| formula | space group | system | theory | result | measured |
|---|---|---|---|---|---|
| InS | Pnnm | - | a learned potential, harmonic, at constant volume, without any electrons' part, on a structure that the potential relaxed and DFT didn't | MLIP harmonic C_V(298 K) 46.0 J/(mol K) | heat capacity 49.5 J/(mol K) |
| BaNi3P2(100) | C2/m | film thickness 6.6 Å | PBEsol+DMFT | electronic specific heat coefficient C_el/T 8.970 mJ/(mol K²) | - |
| ZrRuAg2 | P4/mmm | - | PBEsol+DMFT | electronic specific heat coefficient C_el/T 1.252 mJ/(mol K²) | - |
| Ti2PtAl3 | P63/mmc | +3% (0001) biaxial strain | PBEsol+DMFT | electronic specific heat coefficient C_el/T 21.948 mJ/(mol K²) | - |
| Ti4GaC2 | P63/mmc | - | r2SCAN, harmonic | edge wavenumber ratio ν_high/ν_low for the first gap in the r2SCAN lattice vibration spectrum (1 in the absence of a gap) 1.05; zero-point energy E_ZP from r2SCAN phonons 64.1 meV/atom; r²SCAN-calculated S_vib at 298 K 137.2 J/(mol K); C_V per unit volume at 298 K (r²SCAN, harmonic) 2.402 MJ/(m³·K) | - |
| Ca2YAg9 | R-3m | - | DFT-r2SCAN | energy above the convex hull 57 meV/atom; cohesive energy (E_coh) 3.03 eV per atom; DOS at the Fermi level 0.49 per eV per atom; band-structure Sommerfeld coefficient γ_band 13.8 mJ/(mol K²); density 7.51 g/cc | - |
| ordered Ti0.5Hf0.5S0.5Se1.5 | P3m1 | - | PBEsol+DMFT | electronic specific heat coefficient C_el/T 0.438 mJ/(mol K²) | - |
| Cr2B | I4/mcm | - | PBEsol+DMFT | electronic specific heat coefficient C_el/T 7.983 mJ/(mol K²) | Cr2B (Fddd): Sommerfeld coefficient 11.1 mJ/(mol K²) (from 2 to 10 K, from the heat capacity, on a polycrystal) |